Compound	Symmetry	System	Functional	Result	measured
orthorhombic LiAlSe2	Pna21	-	DFT-r2SCAN	net magnetic moment 0.0 μB/atom	-
tetragonal HgIn2SiTe4	I-42m	-	r2SCAN+rVV10	net magnetic moment 0.0 μB/atom	-
rhombohedral Ca2LuAsO6	R-3	-	G₀W₀@r2SCAN (with r2SCAN's spin-orbit coupling added)	computed least direct gap by G0W0 with spin-orbit coupling 6.68 eV; computed excess of the least direct gap over the band gap by G0W0 with spin-orbit coupling 0.29 eV	-
orthorhombic NaPd3H2	Cmmm	-	r2SCAN+rVV10	density 8.48 g/cm³; cohesive energy 3.38 eV/atom; states at Fermi level 0.24 per eV per atom	-
monoclinic CsLuSnS4	C2/m	-	r2SCAN+rVV10	shear modulus 14 GPa; Young's modulus 36 GPa	-
TaON	I41md	-	DFT-r2SCAN	net magnetic moment 0.0 μB/atom	-
cubic BSb	F-43m	-	DFT (LDA)	Poisson's ratio (Hill average) 0.180; Vickers hardness (empirical estimate) 13.62 GPa; longitudinal speed of sound in a polycrystal 6.058 km/s; transverse speed of sound in a polycrystal 3.784 km/s; elastic Debye temperature 478.3 K	-
Li2ZrF6	P-31m	temperature: 300	self-consistent phonons (a learned potential corrected by r2SCAN, on DFT's structure as the potential relaxed it when warm)	lowest static frequency in the superlattice at 300 K by SCPH in a potential corrected to r2SCAN 77 cm⁻¹; static frequency of the softest mode that doubles the cell at 300 K by SCPH in a potential corrected to r2SCAN 79 cm⁻¹; static frequency of the lowest optical mode at Γ at 300 K by SCPH in a potential corrected to r2SCAN 162 cm⁻¹; static frequency of the lowest optical mode at Γ, if it's polar, at 300 K by SCPH in a potential corrected to r2SCAN 162 cm⁻¹; anharmonicity σ at 300 K by SCPH in a potential corrected to r2SCAN 0.27; volume at 300 K by SCPH in a potential corrected to r2SCAN 11.24 Å³ per atom	volume = 11.12 Å³/atom (diffraction)